| crystal | symmetry | case | experiment | method | remark | result |
|---|---|---|---|---|---|---|
| B2 LuPd | - | - | volume = 20.04 Å³/atom (diffraction) | B3LYP | - | V/N 21 Å3/atom |
| HgO2 | C2/m | - | - | r2SCAN+rVV10 | - | calculated band gap 0.7 eV |
| Sc4SnB2Se | P-6m2 | - | - | GGA-PBEsol | - | lowest optical-branch frequency at the BZ center (negative for an imaginary mode) 65.09 cm^-1; ρ_ab (phonon-limited, 300 K) 41.83 μΩ cm; λ 0.863; 300 K electron mean free path 2.763 nm |
| MnPdPt2Ni2 | P2/m | on the lattice of MnFePt2Ni2 | - | PBEsol+DMFT | - | largest long-lived d-shell local moment in the paramagnetic state 3.692 Bohr magnetons; maximum instantaneous local moment of a d shell 3.823 Bohr magnetons |
| InTe | P-6m2 | - | InTe (tetragonal, I4/mcm): electron mass = 0.09 m_e | r2SCAN+rVV10 | - | electron effective mass 0.28 m0 |
| MgRh2Si | Cmcm | (001) surface, 10.5 Å film | - | PET-OMat-S (machine-learned potential) | - | E_surf 1.8 J/m2 |
| SrCuInS3 | P21/m | point defect In_Sr, in the growth that favours it most | - | r2SCAN with HSE06 band edges | further charges may be stable | formation energy at the VBM for charge state -1 1.56 eV |
| Li2SnGeBr6 | R3 | - | - | r2SCAN+rVV10 | - | mean net atomic charge of Li from Bader analysis 0.91 e; mean net atomic charge of Sn from Bader analysis 1.19 e; mean net atomic charge of Ge from Bader analysis 1.02 e; mean net atomic charge of Br from Bader analysis -0.67 e |
| Dy4Rh7Ge6 | Im-3m | - | - | r²SCAN | - | mean net atomic charge of Dy from Bader analysis 1.67 e; mean net atomic charge of Rh from Bader analysis -0.74 e; mean net atomic charge of Ge from Bader analysis -0.25 e |
| MnVSe3F | R-3m | - | - | r2SCAN+rVV10 | - | V/N 19 Å3/atom |
| Ba2Sc2(B2O5)(BO3)2 | C2/c | point defect H_i | - | r2SCAN with HSE06 band edges | - | transition level ε(+/−) measured from the VBM 3.42 eV; transition level ε(+/−) measured down from the CBM 1.90 eV |
| CsBa2W2ReO12 | C2/c | - | - | HSE | - | calculated band gap 4.8 eV |